First-principles data

* Zr4RuBi2 [I4/mcm], 99Ru Mössbauer spectrum: r2SCAN isomer shift against Ru metal (Ru) 0.28 mm/s, quadrupole coupling (Ru) -0.17 mm/s, field gradient Vzz (Ru) -2.18 ×10²¹ V/m², field gradient's asymmetry (Ru) 0.00
* C8H24Ge2InP [P-1]: r²SCAN+rVV10 mean electron mass 0.53 m_e
* YAgF4 [P4/mmm]: r2SCAN electron mass (in the ab plane) 0.61 m_e, electron mass (along c) 0.54 m_e
* fergusonite-type EuTaO4: r2SCAN mean on site force constant (Eu) 212 N/m, mean on site force constant (Ta) 589 N/m, mean on site force constant (O) 219 N/m
* CdAlAsSe [R3m], Se vacancy: HSE06 transition level above valence band (+2/0) 0.58 eV, transition level below conduction band (+2/0) 1.43 eV
* SrGaN [P4/nmm]: MACE-MPA-0 (machine-learned potential) lowest optical phonon at the zone centre (negative if imaginary) 65.52 cm⁻¹
* BaMn4O7 [P63/m]: PBEsol (remark: not the ground state) theoretical band gap 0.00 eV
* NpCu4Al8(101) surface [I4/mmm], terminated by Al over Al and Cu2Al2 and, on the other side, terminated by NpCu2Al2 over Al: r2SCAN mean surface energy 1.42 J/m², mean tensile surface stress averaged over directions 1.6 N/m
* Ga3P2Sb [I-4m2], at 1.5 GPa: r2SCAN lattice constant a 3.988 Å, lattice constant c 16.92 Å, density 4.849 g/cm³, mean distance to the nearest neighbour 2.414 Å, shortest distance from Sb to its first shell of neighbours 2.569 Å, longest distance from Sb to its first shell of neighbours 2.569 Å
* Mn6GePo4 [P4/n]: r²SCAN+rVV10 shear modulus 17 GPa, Young's modulus 42 GPa
* interface between a-Nb0.7Er0.3O2.2 and 4H-SiC: r²SCAN with hybrid band edges (remark: a learned potential made the glass; 4f levels left out) hole barrier 2.414 eV
* Dy3NiGaSe7 [P63]: r2SCAN elastic constant (C11) 96.1 GPa, elastic constant (C12) 33.4 GPa, elastic constant (C13) 40.2 GPa, elastic constant (C33) 101 GPa, elastic constant (C44) 32.4 GPa
* Rh6Zn2B [Fm-3m]: r2SCAN states at the Fermi level 0.73 per eV per atom
* GdMnSi [P4/nmm], +0.5% biaxial strain in the (100) plane: PBEsol+DMFT largest lasting moment of a d shell in the paramagnet 1.948 μB, largest instantaneous moment of a d shell 2.625 μB
* Zr6Fe2N [P21/c]: r2SCAN mean Bader basin volume (Zr) 17.7 Å³, mean Bader basin volume (Fe) 23.2 Å³, mean Bader basin volume (N) 12.2 Å³
* Zr3Co2RuGa3 [P-62m]: r2SCAN quadrupole coupling size (Co) 84.4 MHz, highest NQR line (Co) 18.1 MHz, field gradient Vzz (Ru) 14.6 ×10²¹ V/m², field gradient's asymmetry (Ru) 0.00, quadrupole coupling size (Ru) 162 MHz, highest NQR line (Ru) 48.6 MHz
* amorphous Co73B22Sc5: r2SCAN (remark: a learned potential made the glass) harmonic heat capacity (500 K) 0.492 J/(g K), harmonic heat capacity (600 K) 0.501 J/(g K)
* C2H14Mn2N2O10P2 [P1]: r²SCAN+U+rVV10 and HSE06 (remark: signs depend on the cell's orientation) piezoelectric stress coefficient (e11) -0.03 C/m², piezoelectric stress coefficient (e12) -0.35 C/m², piezoelectric stress coefficient (e13) -0.18 C/m², piezoelectric stress coefficient (e14) 0.05 C/m², piezoelectric stress coefficient (e15) -0.05 C/m², piezoelectric stress coefficient (e16) -0.19 C/m²
* Sr3YFeO6 [R-3c], at 300 K: r²SCAN+U lattice thermal conductivity (a) 4.2 W/(m K), lattice thermal conductivity (b) 4.2 W/(m K), lattice thermal conductivity (c) 7.7 W/(m K)
* Sr5Ga2N4 [Cmce], at 600 K: r2SCAN frequency below which heat is carried in 100 nm grains (50%) 50 cm-1, frequency below which heat is carried in 100 nm grains (90%) 152 cm-1
* ZrGa3 [I4/mmm]: r2SCAN permittivity at 633 nm (ε1) 17, permittivity at 633 nm (ε2) 23
* ZnPtTaO6 [P42nm]: r2SCAN bulk modulus 204 GPa
* HgCd3F8 [Pm-3m]: r2SCAN mean Bader basin volume (Hg) 16.9 Å³, mean Bader basin volume (Cd) 13.8 Å³, mean Bader basin volume (F) 12.7 Å³
* La4P2TeS [P2/m]: r²SCAN+rVV10 unscreened plasma energy of free electrons 3.58 eV, least unscreened plasma energy over polarisations 3.26 eV, lowest plasmon 1.48 eV, width of clear window above plasmon 0.49 eV, sunlight absorbed by an opaque piece 61 %, daylight through a 10 nm film 68 %
* MgSn2Se3 [C2/m], Imm2 order: r2SCAN energy relative to the Immm order 0.002 meV/atom
* CoAuF5 [C2/c]: r²SCAN+U energy of formation -1.70 eV/atom
* CdIr2Sn2 [P-3m1], +1% biaxial strain in the (0001) plane: r2SCAN theoretical band gap 0.00 eV
* InGa3As3P [R3m]: r2SCAN energy of formation -0.43 eV/atom
* RbLuO2 [P63/mmc]: PBEsol elastic constant C33 172.1 GPa, elastic constant C44 34.17 GPa, Poisson's ratio (Hill average) 0.254, longitudinal speed of sound in a polycrystal 4.647 km/s, transverse speed of sound in a polycrystal 2.668 km/s, elastic Debye temperature 350.2 K
* TlCl [Pm-3m]: r²SCANh volume 28.3 Å³/atom; vs experimental value: volume = 29.68 Å³/atom (diffraction)
* Sc3Hf2TaN6 [C2/m]: HSE06 theoretical band gap 0.00 eV
* V2WSe6 [C2/m]: r²SCAN+rVV10 (remark: metallic, and in good metals electrons carry most of the heat) bulk over shear modulus 1.53, longitudinal sound speed 3.28 km/s, transverse sound speed 1.94 km/s, mean sound speed 2.15 km/s, Debye temperature 233 K, minimum lattice thermal conductivity 0.53 W/(m K)